Q: What does r2SCAN+SOC give for CdSiP2 [I-42d]?
A: The calculated bandgap is 1.60 eV.
In the lab, it shows a band gap of 2.2 eV (chalcopyrite, 298 K).

Task: estimate the HISS result for tetragonal Rh2PdAl [P4/mmm] (fixed Rh2CuAl cell).
Answer: calculated bandgap 0.00 eV

Task: estimate the DFT-r2SCAN result for hexagonal Zr3C2Cl2 [P63/mmc].
Answer: calculated bandgap 0.00 eV

Q: What does DFT-PBEsol give for monoclinic AgPAsN [C2] (ordered, space group C2, 50% unlike pairs) (remark: doubtful: the cells may differ in a second way, such as a distortion that only some of them made, so their differences needn't come from the stated change)?
A: The calculated bandgap is 0.00 eV.

Q: What does DFT-HSE06 give for Ti2CN [Pnnm]?
A: The calculated bandgap is 0.00 eV.

Q: What does evGW@r2SCAN give for chalcopyrite zinc tin antimonide?
A: The calculated bandgap is 0.53 eV.
As measured, it has a band gap of 0.4 eV.

Task: estimate the DD-r2SCANH result for magnesium monoxide (MgO).
Answer: calculated bandgap 8.65 eV
As measured, it has a band gap of 7.8 eV.

Task: estimate the DFT-r2SCAN result for tetragonal MgTi4Rh5 [P4/mmm].
Answer: calculated bandgap 0.00 eV

Task: estimate the r2SCAN+rVV10 result for triclinic C18H12F4 [P-1].
Answer: calculated bandgap 1.63 eV

Task: estimate the DFT-HSE06 result for orthorhombic Cs2P2S5O [Imm2].
Answer: calculated bandgap 3.74 eV

Task: estimate the HSE03 result for tetragonal CuPt2Zn [I-4m2].
Answer: calculated bandgap 0.00 eV

Task: estimate the DFT-HSE06 result for Sr2Si5N8 [Pmn21].
Answer: calculated bandgap 4.49 eV
When it is measured, the optical gap is 4.68 eV (at an unstated temperature, by diffuse reflection, on a powder).

Q: What does WC give for monoclinic Ga2AlP3 [Cm] (3 GPa)?
A: The calculated bandgap is 1.39 eV.

Q: What does DFT-r2SCAN give for Mg2Zn4SbAs3 [Cm]?
A: The calculated bandgap is 0.00 eV.

Task: estimate the optB86b-vdW result for CdI2-type TiCl2 [P-3m1].
Answer: calculated bandgap 0.00 eV

Task: estimate the DFT-HSE06 result for orthorhombic rubidium triiodide (RbI3) [Pnma].
Answer: calculated bandgap 2.58 eV

Task: estimate the DFT-HSE06 result for rhombohedral CsCmPo2 [R-3m].
Answer: calculated bandgap 1.72 eV

Task: estimate the DFT (LDA) result for trigonal ordered AlTlS0.5Se1.5 [P3m1] (-3% (0001) biaxial strain).
Answer: calculated bandgap 0.00 eV

Q: What does PBEsol+DMFT give for tetragonal MgCoNi2B [P4/mmm]?
A: The calculated bandgap is 0.00 eV.

Task: estimate the rev-vdW-DF2 result for orthorhombic manganese ditelluride (MnTe2) [Cmce] (+1.6% (001) biaxial strain).
Answer: calculated bandgap 0.00 eV

Q: What does DFT-HSE06 give for orthorhombic Mg2SiB48C2 [C222]?
A: The calculated bandgap is 2.24 eV.

Q: What does DFT-HSE06 give for hexagonal Cs3Nb2Br9 [P63/mmc]?
A: The calculated bandgap is 1.17 eV.

Task: estimate the DFT-HSE06 result for cubic K2PtPuO6 [Fm-3m] (remark: In HSE06's run a moment on Pu fell from 2.06 to 0.00 μB. In many like cases that we examined, a state that kept its moment lay lower in HSE06, so this gap may be a higher state's, and far off).
Answer: calculated bandgap 1.93 eV

Task: estimate the DFT-r2SCAN result for hexagonal TiZnGa [P63/mmc].
Answer: calculated bandgap 0.00 eV